When the Mössbauer hyperfine parameters of 121Sb in NbSbO$_{4}$ [Cm] is calculated with r²SCAN, the isomer shift (IS) at the Sb site relative to InSb is -4.40 mm/s, the signed quadrupole coupling constant (QCC) of Sb is 11.91 mm/s, the EFG tensor eigenvalue V$_{zz}$ for Sb is -27.2 ×10²¹ V/m² and the electric field gradient asymmetry η at the antimony nucleus is 0.29. When SrMoB$_{2}$O$_{6}$ [R$\bar{3}$] is calculated with r2SCAN+U, the in-plane (ab) hole effective mass is 5.5 m₀ and the hole effective mass along c is 6.9 m₀. When P42/n Ag4SiO4(101) on R-3m Sb2Te3(0001) is calculated with r2SCAN+rVV10, the separation work is 0.765 J/m^2, the minimum distance across the interface d$_{min}$ is 2.68 angstrom and the interfacial dipole is 0.446 eV. When the Al(100)/Cu$_{2}$HgGeS$_{4}$(001) interface is calculated with r2SCAN+rVV10, the minimum distance across the interface d$_{min}$ is 2.51 angstrom and the interfacial dipole is -0.112 eV. When silicon-arsenic-tellurium-selenium glass (23 at.% Si, 11 at.% As, 8 at.% Te and 58 at.% Se) is calculated with r2SCAN+rVV10 (remark: a learned potential made the glass; its conductivities tend to be high), the k$_{min}$(300 K) in the Cahill-Pohl model is 0.23 W m-1 K-1, the Cahill-Pohl minimum thermal conductivity at high temperature is 0.23 W m-1 K-1, the longitudinal speed of sound is 2.01 km/s and the transverse speed of sound is 1.10 km/s. We ran r²SCAN on a neutral Pd vacancy in Mn2Pd7Au3 [Fmmm] (site 8f at 0.25 0.25 0.25, Pd-rich) and found that its formation energy is 1.21 eV. When chalcopyrite GaCuSe$_{2}$ (P = 2 GPa) is calculated with r²SCAN, the V/N is 21.2 Å^3/atom. Experimentally, GaCuSe2 (I-42d) at ambient pressure has a volume of 21.76 Å³/atom (293 K, diffraction). When HfFeBa$_{2}$O$_{6}$ [Fm$\bar{3}$m] is calculated with r2SCAN+U, the formation enthalpy is -2.92 eV atom⁻¹. We ran r2SCAN+rVV10 on AuInTe2 [I-42m] and found that its specific heat capacity at constant volume c$_{V}$ (T = 298 K) is 0.171 kJ/(kg K). When MnPoI$_{6}$ [P$\bar{3}$1m] is calculated with r2SCAN+U+rVV10, the VB1–VB2 splitting in the spin channel of the VBM is 0.00 eV. When In$_{4}$NiSr [Cmcm] is calculated with r²SCAN, the width of the hyperbolic frequency range is 0.00 eV and the mean imaginary dielectric constant ε₂ due to interband transitions at wavelengths of 800 to 2500 nm is 45. We ran r2SCANh on HfBaSe$_{3}$ [Pnma] and found that its net magnetic moment μ is 0.00 μB/atom. We ran r²SCAN on Co$_{2}$Ca$_{2}$SiC [Immm] (remark: metallic, and in good metals electrons carry most of the heat) and found that its B/G ratio is 2.15, its compressional wave velocity is 6.41 km/s, its transverse sound velocity is 3.43 km/s, its average sound velocity is 3.83 km/s, its Θ$_{D}$ is 445 K and its κ$_{min}$ is 1.1 W m-1 K-1. We ran r2SCAN+rVV10 on the Cs$_{2}$PbCl$_{6}$(111)/Sb$_{2}$Te$_{2}$Se(0001) interface and found that its separation work is 0.224 J/m^2, its minimum distance across the interface d$_{min}$ is 3.74 angstrom and its interfacial dipole is 0.633 eV. We ran r2SCAN+SOC on p-type conduction in V$_{2}$SnCaO$_{8}$ [C2/m] and found that its peak relaxation-time-normalized power factor at 300 K is 8.3 ×10¹⁰ W/(m K² s), its peak relaxation-time-normalized power factor at 600 K is 22 ×10¹⁰ W/(m K² s) and its peak relaxation-time-normalized power factor at 900 K is 31 ×10¹⁰ W/(m K² s). We ran RS-DDH+SOC on C34H24O2 [C2/c] and found that its calculated E$_{g}$^dir is 2.239 eV. When monolayer InSe stacked on monolayer GaSe is calculated with r2SCAN+rVV10, the E$_{bind}$ is 11.7 meV/Å^2, the vertical distance between the layers is 3.53 angstrom and the interfacial dipole is 0.0415 eV. We ran PET-OMat-S (machine-learned potential) on M'-TaGdO$_{4}$ ([010]–[100] shear strain: +4.5%) and found that its min. optical phonon freq. at Γ (imag. as negative) is 94.48 cm^-1. When SnGa$_{2}$MgO$_{6}$ [R3] is calculated with r²SCAN, the C11 is 346 GPa, the C12 is 155 GPa, the C13 is 109 GPa, the C33 is 308 GPa, the C44 is 79.4 GPa and the C14 is 17.8 GPa. We ran r2SCAN+rVV10 on TaAgSb$_{2}$Te$_{6}$ [P6$_{3}$/mcm] and found that its crystal density is 7.27 g cm⁻³, its energy relative to the most stable decomposition products is 223 meV/atom, its cohesive energy is 3.20 eV atom⁻¹ and its Fermi-level density of states is 0.27 per eV per atom. We ran r2SCAN+rVV10 on the Zr(0001)/cubic CdS(111)A interface, coincidence cell 2 (remark: this method failed a lab check: work of separation) and found that its separation work is 2.63 J/m^2. When Be$_{3}$Li$_{4}$O$_{5}$ [Imm2] is calculated with r²SCAN, the bulk modulus B$_{0}$ is 142 GPa. When MgZn3TeS3 [P3m1] (gap: HSE06, wavelength: 589, thickness: 500) is calculated with r2SCAN+rVV10 with independent particles and HSE06's gap, where absorption reaches 1 per μm (remark: 1.60 eV above the gap), the photon energy at which the absorption coefficient reaches 1 μm⁻¹ is 3.10 eV. We ran HSE06 on the (10-12) surface of CsTa3O6(SeO3)2 [P-3m1] (ending in O over O and Se, from the bulk band edges) and found that its CBM depth below vacuum is 4.41 eV.